Calculated properties

When Ag3Cu2NiBi2 (R3m) (on the lattice of Ag3Cu2NiSn2) is calculated with r2SCAN meta-GGA, the ⟨dNN⟩ is 2.674 angstrom and the mean first-shell distance ⟨R⟩ for the Bi site is 2.912 angstrom.
We ran r2SCAN+U on CuPtSbO6 (C2/c) and found that its E_f is -1.0 eV per atom.
When TiVMo3 (Cmcm, No. 63) is calculated with r2SCAN meta-GGA, the real part of the relative permittivity at 633 nm is -4.5 and the imaginary part of the dielectric function at 633 nm is 31.
When Li substituting for Zn in Zn4O(AsO4)2 (P21/c, No. 14) (Wyck. 4e, frac. coords 0.02 0.19 0.01, defect's lowest-energy growth limit) is calculated with r2SCAN with HSE06 band edges (remark: further charges may be stable), the E_form at the VBM (q = -1) is 3.06 eV.
When TmZnAl (P63/mmc, No. 194) is calculated with r2SCAN meta-GGA, the ħω_p (intraband, unscreened) is 4.98 eV, the minimum unscreened plasma energy over polarizations is 4.81 eV, the energy of the lowest-lying plasmon is 14.22 eV, the plasmonic quality factor −ε1/ε2 at 633 nm is 0.44, the solar absorptance of an opaque sample is 43 % and the luminous transmittance T_lum for a 10 nm thin film is 43 %.
We ran r2SCAN meta-GGA on CaEu2Ag3Pb3 (P-6m2) and found that its average Bader volume of Ca is 15.2 Å³, its average Bader volume of Eu is 21.7 Å³, its average Bader volume of Ag is 26.7 Å³ and its average Bader volume of Pb is 34.0 Å³.
When CoPt3 (P4/nmm, No. 129) (cell parameters taken from CoMn3) is calculated with r2SCAN+rVV10, the magnetic moment per atom is 0.5 μB/atom. In the lab, unstrained Co0.25Pt0.75 (Pm-3m) shows a saturation moment per atom of 0.61 μB.
We ran optB88-vdW on Hf4ZrN4 (I4/m, No. 87) and found that its D(E) averaged from about 0.2 eV below to about 0.2 eV above EF is 0.418 states/eV per atom.
When Ag3PaCl8 (C222, No. 21) is calculated with r2SCAN+rVV10 shifted to the HSE06 gap, the calculated absorption edge offset above Eg is 0.23 eV, the direct absorption edge (α = 10 μm⁻¹) is 3.89 eV, the direct optical absorption coefficient α at λ = 589 nm is 0.00 per μm and the ideal PCE at 0.5 μm absorber thickness (direct transitions only) is 5.8 %.
We ran r2SCAN with spin–orbit coupling on n-type conduction in (NH4)2SrFe(CN)6 (P21/c, No. 14) (remark: The electrons are so heavy that they may hop rather than move in bands, which the calculation assumes) and found that its peak thermoelectric power factor per relaxation time at 300 K is 6.4 ×10¹⁰ W/(m K² s), its peak thermoelectric power factor per relaxation time at 600 K is 6.3 ×10¹⁰ W/(m K² s) and its peak thermoelectric power factor per relaxation time at 900 K is 6.3 ×10¹⁰ W/(m K² s).
When MgBeSn2P2As2 (P1, No. 1) is calculated with HSE06 hybrid DFT, the average volume per atom is 23 Å3/atom.
When Hf2Co2Ga (Immm, No. 71) is calculated with r2SCAN meta-GGA, the Curie point Tc is 205 K, the magnetic transition temperature (MFA) is 478 K, the Weiss temperature θW is 478 K and the magnon band width is 618 meV.
We ran r2SCAN+U on ZnFe(CO3)2 (P-1) (at 600 K) and found that its κ_lat is 3.0 W m-1 K-1, its isotopically pure κph is 3.0 W m-1 K-1, its lattice thermal conductivity of a polycrystal with 100 nm grains is 2.7 W m-1 K-1, its lattice contribution to the thermal diffusivity is 0.83 mm²/s, its constant-volume heat capacity is 3.58 MJ/(m³ K) and its heat-capacity-weighted phonon–phonon linewidth in per cent of frequency is 4.2.
When amorphous Nb0.7Ti0.3O2.35 on InGaAs2 is calculated with dielectric-dependent PBE0 (remark: a learned potential made the glass; this method failed its lab check), the calculated insulator band gap is 5.312 eV.
We ran r2SCAN meta-GGA on the (11-20) face of RuO3 (ruthenium trioxide) (P6322, No. 182) (7.1 Å thick) and found that its work function φ is 6.7 eV.
We ran r2SCAN, from the optical spectrum on In5Ga2 (Ibam, No. 72) and found that its plasma frequency of the conduction electrons is 6.97 eV.
When SrMg12 (I4/mmm, No. 139) is calculated with r2SCAN meta-GGA, the real part of the relative permittivity at 633 nm is -26 and the imaginary part of the dielectric function at 633 nm is 14.
When Ni9SiSb2 (P4/mmm, No. 123) is calculated with r2SCAN meta-GGA (remark: metallic, and in good metals electrons carry most of the heat), the Pugh's ductility index (B/G) is 2.45, the longitudinal wave velocity is 5.76 km/s, the transverse acoustic velocity is 2.96 km/s, the Debye-averaged speed of sound is 3.32 km/s, the Debye characteristic temperature is 433 K and the minimum lattice contribution to the thermal conductivity is 1.3 W m-1 K-1.
When Ba2MnTe2F2 (P-4m2, No. 115) is calculated with HSE06 hybrid DFT, the calculated band gap Eg is 2.7 eV.
When PbMn2I6 (C2/m, No. 12) is calculated with r2SCAN+U+rVV10, the magnetic moment per atom is 0.0 μB/atom.
When IrAl2 (Cmcm, No. 63) is calculated with r2SCAN meta-GGA, the average Bader volume of Ir is 33.2 Å³ and the average Bader volume of Al is 6.0 Å³.
When Li2Sr3Mg2Bi4 (P-3m1, No. 164) is calculated with r2SCAN+rVV10, the average volume per atom is 30 Å3/atom.
We ran HSE06 hybrid DFT on As2P (C2/m, No. 12) and found that its calculated Eg (monolayer) is 1.86 eV.
When PrMg2Cu9 (P63/mmc, No. 194) is calculated with r2SCAN meta-GGA, the elastic shear modulus is 44.6 GPa, the tensile modulus is 118 GPa, the Poisson's coefficient ν is 0.32, the crystallographic density Dx is 7.21 g/cm³, the bulk modulus B is 108 GPa and the universal anisotropy index (5G_V/GR + KV/KR − 6) is 0.02.
We ran r2SCAN+D3(BJ) on TiNb5N6 (P-62m, No. 189) and found that its average volume per atom is 10 Å3/atom.
We ran r2SCAN meta-GGA on Ca2GaSi (Amm2, No. 38) and found that its plasma frequency is 2.62 eV, its Fermi velocity vF (rms) is 4.81 ×10⁵ m/s, its product of resistivity and mean free path is 36.1 ×10⁻¹⁶ Ω m², its minimum plasma frequency is 1.39 eV, its maximum Drude plasma frequency is 3.90 eV and its ρλ product along the best axis is 17.0 ×10⁻¹⁶ Ω m².
When FePt2Ni (C2/m, No. 12) is calculated with HSE06 hybrid DFT, the magnetic moment per atom is 1.3 μB/atom.
We ran r2SCAN meta-GGA on HfTa2Ru3 (P4/mmm, No. 123) and found that its reflectivity (450 nm) is 53 %, its reflectivity (550 nm) is 48 %, its reflectivity (633 nm) is 43 % and its reflectivity (650 nm) is 42 %.
We ran r2SCAN meta-GGA on AcGeRuO6 (P-31c, No. 163) and found that its average volume per atom is 14 Å3/atom.
We ran r2SCAN+U and HSE06 on BaTmFe4O7 (P21, No. 4) and found that its optical permittivity ε_opt is 4.40, its ε0 − ε∞ is 11.0, its n is 2.10, its birefringence is 0.048, its electronic zero-frequency reflectivity R(0) is 0.126 and its electronic contribution to the polarizability is 22.6 Å³ per formula unit.
When SrAu3Zn2 (Cmcm, No. 63) is calculated with r2SCAN meta-GGA, the ρλ along the worst axis is 31.9 ×10⁻¹⁶ Ω m².
When ordered Si0.75Ge0.25SSe (P1, No. 1) is calculated with HSE06+D3(BJ), the E_f is -0.6 eV per atom.